Calculated properties

orthorhombic perovskite ScNdO$_{3}$ / revPBE (remark: of the electrons alone, at long wavelengths) / refractive index 2.21 / birefringence 0.0620 [experiment: ScNdO3 (Pnma): refractive index 2.15 (film, ellipsometry at 400 nm)]